First-principles data

Mg2RhIn5 (Cmcm), (131)-oriented surface by r²SCAN → surface energy per unit area 0.59 J/m^2
Al0.0625Ga0.9375As0.4375Sb0.5625/In0.375Ga0.625As0.5625Sb0.4375 on a (001) InP substrate by HSE06 with spin–orbit coupling → CBM of In0.375Ga0.625As0.5625Sb0.4375 relative to Al0.0625Ga0.9375As0.4375Sb0.5625 -0.290 eV, VBM of Al0.0625Ga0.9375As0.4375Sb0.5625 relative to In0.375Ga0.625As0.5625Sb0.4375 -0.064 eV, calculated band gap E_g of Al0.0625Ga0.9375As0.4375Sb0.5625 0.777 eV, calculated band gap E_g of In0.375Ga0.625As0.5625Sb0.4375 0.423 eV
4H-SnS2 (P63mc), -2% uniaxial strain along [11-20] by LDA → median optical transition energy 5.127 eV
Cu5ZnSe (P4/mmm) by HSEsol → calculated VBM–CBM gap 0.00 eV
SrAg4Ge2 (Cmmm) by r²SCAN → Fermi-level density of states 0.33 per eV per atom
NaCmI4 (P-1) by r2SCAN+rVV10 → EFG V_zz (Na) -0.27 ×10²¹ V/m², η_Q(Na) 0.55, size of the Na NMR quadrupolar coupling C_Q 0.682 MHz, highest NQR transition frequency for Na 0.358 MHz
HfZr2Pd4P4 (Pm) by r²SCAN → C11 192 GPa, C12 110 GPa, C13 101 GPa, C22 232 GPa, C23 118 GPa, C33 275 GPa
CuAl5 (P4/mmm), (101)-oriented surface, 8.2 Å thick by HSE (remark: doubtful: it includes the strain energy of another functional's geometry) → surface energy per unit area 1.12 J/m^2
delafossite CuScO2 (R-3m) by GGA-PBEsol → mean atomic volume 12.6 Å³/atom [lab value: volume = 12.75 Å³/atom (diffraction)]
MoAl (P4/nmm) by vdW-DF-cx (remark: doubtful: it includes the strain energy of another functional's geometry) → ΔE_f -0.21 eV/atom
Sc12Ni6Zn (Im-3) by r²SCAN → ΔE_f -0.32 eV/atom
TiV2S4Se2 (P-3m1) by PBEsol+DMFT → maximum PM-phase persistent d-shell moment 0.672 Bohr magnetons, largest instantaneous d-shell magnetic moment 1.921 Bohr magnetons, mass enhancement factor 1.629
Mn2FeSi (F-43m) by LDA (remark: not the ground state; doubtful: it includes the strain energy of another functional's geometry) → ΔE_f -0.23 eV/atom
C10H9NO6Zn (P-1) by r2SCAN+rVV10 → EFG V_zz (N) 2.61 ×10²¹ V/m², η_Q(N) 0.83, size of the N NMR quadrupolar coupling C_Q 1.29 MHz, highest NQR transition frequency for N 1.24 MHz, EFG V_zz (Zn) -3.50 ×10²¹ V/m², η_Q(Zn) 0.94
CsLiPtBr6 (P312) by r2SCAN+rVV10 → size of the Li NMR quadrupolar coupling C_Q 0.022 MHz, highest NQR transition frequency for Li 0.011 MHz, EFG V_zz (Br) 56.8 ×10²¹ V/m², η_Q(Br) 0.15, size of the Br NMR quadrupolar coupling C_Q 424 MHz, highest NQR transition frequency for Br 213 MHz
CoPd3 (Pm-3m) by r²SCAN → colour parameter L* 85, CIE a* 2, b* (CIELAB color) 0.00, CIELAB chroma C* 2
bilayer Nb2AgSe4 by r2SCAN+rVV10 → normal stiffness 72.8 GPa/nm, interfacial shear stiffness 8.8 GPa/nm, interlayer gap measured between outermost atom centers 3.129 Å
CaNi2Al2 (P4/nmm) by r²SCAN → λ_dip (reflectance) 670 nm, reflectivity at the dip wavelength 63 %
Pt2AgGe4 (C2/m) by r²SCAN → Fermi-level density of states 0.33 per eV per atom
K17Fe5O16 (Cm), (010)-oriented surface, outermost layer K, subsurface K and O, from the bulk band edges by r2SCAN+U → surface ionisation energy 1.88 eV
ErS2 (P4/nmm) by r²SCAN → C11 176 GPa, C12 77.2 GPa, C13 53.7 GPa, C33 196 GPa, C44 52.8 GPa, C66 30.9 GPa
Hf2TaC3 (Pnma) by r²SCAN → plasma frequency 5.05 eV, v_F,rms 7.56 ×10⁵ m/s, product of electrical resistivity ρ and carrier mean free path λ 15.0 ×10⁻¹⁶ Ω m², plasma frequency along the direction where it is lowest 4.84 eV, maximum plasma energy ħω_p 5.36 eV, product of bulk resistivity and mean free path (ρ_0λ) along the optimal axis 13.3 ×10⁻¹⁶ Ω m²
BaLa2Te3 (P-3m1) by PBEsol with spin–orbit coupling → intraband plasma frequency Ω_p 3.0 eV, root-mean-square Fermi velocity 0.48 ×10⁶ m/s, Allen–Dynes logarithmically averaged phonon energy 9.9 meV, ħω̄_2 11 meV, product λ⟨ω²⟩ of electron-phonon coupling strength and mean-square phonon energy 36 meV², phonon energy at which the cumulative electron-phonon coupling λ(ω) reaches half its total 10 meV
BeCO3 (R-3) by HSE → calculated VBM–CBM gap 7.66 eV
MgGa2Te4 (I-4) by DD-RSH-CAM with spin-orbit coupling → calculated excess of the smallest direct bandgap over the fundamental bandgap at the DD-RSH-CAM level 0.16 eV
SrRhCd2 (Cmcm) by r²SCAN → mean net atomic charge of Sr from Bader analysis 1.34 e, mean net atomic charge of Rh from Bader analysis -1.01 e, mean net atomic charge of Cd from Bader analysis -0.16 e
Ba3(PSe4)(PO4) (P-1), electron transport by HSE06 with spin–orbit coupling → Seebeck coefficient α for a doping density of 1e+18/cm³ at 300 K -503 μV K⁻¹, Seebeck coefficient α for a doping density of 1e+19/cm³ at 300 K -309 μV K⁻¹, Seebeck coefficient α for a doping density of 1e+20/cm³ at 300 K -137 μV K⁻¹, Seebeck coefficient α for a doping density of 1e+21/cm³ at 300 K -12 μV K⁻¹
Ge3S2Se2Te2 (P3m1), using the Hf3S2Se2Te2 cell parameters by r2SCAN+rVV10 → average nearest-neighbor distance ⟨d_NN⟩ 2.628 Å, average Ge-site bond length (first coordination sphere) 2.627 Å
tungstenite (WS2) (P6_3/mmc), defect pair of a tungsten vacancy and chlorine replacing sulfur by HSE → trap level E_t − E_v (-/0) 0.32 eV, trap depth E_c − E_t (-/0) 1.19 eV, trap level E_t − E_v (2-/-) 0.89 eV, trap depth E_c − E_t (2-/-) 0.62 eV
Ca3Mg4In4 (Immm) by r²SCAN → colour parameter L* 85, CIE a* -2, b* (CIELAB color) 2, CIELAB chroma C* 3
Cd2Sn2Sb3P (C2) by HSE06 with spin–orbit coupling → thermoelectric power of the undoped crystal along its least conducting principal axis at 300 K -414 μV K⁻¹, thermoelectric power of the undoped crystal along its least conducting principal axis at 600 K -206 μV K⁻¹, thermoelectric power of the undoped crystal along its least conducting principal axis at 900 K -146 μV K⁻¹
Mg4V2O9 (P-3c1) by r²SCAN → energy above the hull (EAH) 70 meV per atom, atomization energy per atom 5.57 eV/atom, crystallographic density D_x 3.83 g/cc